DFT results

formula	space group	system	functional	computed energy gap [eV]	experiment
TlLaGeS4	P21/m	-	HSE06	2.89	-
Sn<sub>2</sub>Ni<sub>4</sub>La	I4/mcm	-	r²SCAN	0.00	-
TaGeSi	P4/nmm	-	r²SCAN	0.00	TaGeSi (phase not stated): band gap = 0 eV (metallic, no gap)
MnRuAl	P4/nmm	on the lattice of MnFeAl	HSE06	0.00	-
CdAlF5	Immm	-	HSE06	6.99	-
Ag3Cu2F9	R-3c	-	HSE06	1.97	-
zinc succinate	C2/c	-	DD-RSH-CAM with spin-orbit coupling	9.59	-
gold(I) cyanide	P6mm	-	HSE06	1.53	-
C10H20O2	P21	-	r2SCAN+rVV10	6.01	-
NiCu<sub>2</sub>GeO<sub>4</sub>	Fmm2	-	HSE06	0.55	-
Cu<sub>3</sub>Ti<sub>2</sub>Ca	P4/mmm	-	LDA+SOC	0.00	-
alpha-Sr2V2O7	P-1	-	r²SCAN	3.82	band gap = 2.97 eV (powder, UV-visible absorption edge)